compound	volume of the unit cell (experimental) [Å³]
GdPt2In (P63/mmc, Z = 2, X-ray diffraction)	161.3